DFT results

ClHf8S11Se4 (No. 156) by r2SCAN meta-GGA (remark: doubtful: the moment doesn't fit the electron count, so bands are partly filled on this k-mesh) → largest spin moment on one atom 0.067 μB
V2O3F4 (Ima2) by r²SCAN+U → computed band gap 2.33 eV
wurtzite aluminium nitride (No. 186), +2% (0001) biaxial strain by GW (G0W0 from PBE) → computed band gap 5.30 eV; vs experiment: unstrained AlN (adamantine, P63mc): band gap = 6.2 eV (300 K)
BiInTe3 (No. 160) by r²SCAN+rVV10 → lowest optical vibration 34 cm⁻¹, highest vibration at Γ, with the longitudinal shift 158 cm⁻¹
CeO8SrV2 (No. 119) by Boltzmann equation in r²SCAN → share of the lattice thermal conductivity that is tunnelling between modes at 600 K by the Boltzmann equation in r2SCAN 27 %, mean lattice thermal conductivity in r2SCAN at 600 K 2.3 W/(m K), ratio of the best direction's lattice thermal conductivity to the worst's at 600 K by the Boltzmann equation in r2SCAN 1.48, lattice thermal conductivity in its worst direction at 600 K by the Boltzmann equation in r2SCAN 1.98 W/(m K), mean width of the phonons, as a share of their frequency, at 600 K by the Boltzmann equation in r2SCAN 7.2 %
CaPbS2 (No. 123) by r2SCAN meta-GGA → volume 25.1 Å³/atom
Mg2ZnO3 (I4/mmm), +2.25% biaxial strain in the (001) plane by PBE+D3(BJ) → hole mass (harmonic mean over directions) 0.908 m_e, energy relative to the unstrained cell 8.120 meV/atom, mean in-plane stress, positive in tension 5.979 GPa
CrZn2 (P6/mmm) by DFT (PBE) → largest atomic moment 3.06 μB, magnetisation 0.00 T, size of the spin polarisation at Fermi level 0.0 %, lead of parallel spins over the best other order -255 meV per magnetic atom
CrFe3O6 (No. 146) by PBE+U → density 5.04 g/cm³
AgCNO (No. 160), constrained to the NaNCO lattice by AM05 → computed smallest direct gap 1.817 eV
ordered Zr0.75Ti0.25Zn2 (No. 160), uniaxial strain ∥ [0001]: +1.5% by CHGNet 0.3.0 (machine-learned potential) → energy relative to the unstrained cell 0.662 meV/atom, uniaxial stress, positive in tension 0.869 GPa
Li3VO4 (Pmn21) by r2SCAN meta-GGA → density 2.69 g/cm³, energy above competing phases -154 meV/atom, cohesive energy 5.15 eV/atom
ordered Cd0.5Zn0.5S (No. 156) by DFT (PBEsol) → computed band gap 1.32 eV
GaSn3Zr5 (No. 193) by PBEsol, at 300 K with vibrations → volume at 300 K with vibrations by PBEsol 20.98 Å³ per atom; vs experiment: volume = 21.21 Å³/atom (diffraction)
ZrTiSe3Te (Pm), sheet, 1 layer by r²SCAN+D3(BJ) → cleavage energy 0.37 J/m2
Mg2N5S2Sm3 (No. 129) by r²SCAN+rVV10 → density 5.15 g/cm³, energy above competing phases 48 meV/atom
B2Ba2EuO6 (No. 8) by r2SCAN meta-GGA → density 5.52 g/cm³, energy above competing phases 73 meV/atom, cohesive energy 6.20 eV/atom
B2GdIr6Sn (No. 123) by DFT (PBE) → volume 14.9 Å³/atom
ordered Ga0.2Al0.8Sb (No. 44) by r²SCAN+rVV10 → volume 29.0 Å³/atom
F4FeITl2 (No. 14) by r2SCAN meta-GGA → energy of formation -1.99 eV/atom
Br2F2GaNa (No. 63) by HSE06 hybrid DFT → computed band gap 4.37 eV
bismuth telluride iodide (No. 156) by HSE06+D3 → net moment 0.00 μB/atom
LuMoO4(OH) (P21/c) by r2SCAN meta-GGA → density 6.16 g/cm³, energy above competing phases -42 meV/atom, cohesive energy 5.88 eV/atom
antifluorite Rb2S (Fm-3m), +1.5% uniaxial strain along [001] by PW91 → volume 39.8 Å³/atom; vs experiment: unstrained Rb2S (Fm-3m): volume = 37.31 Å³/atom (diffraction)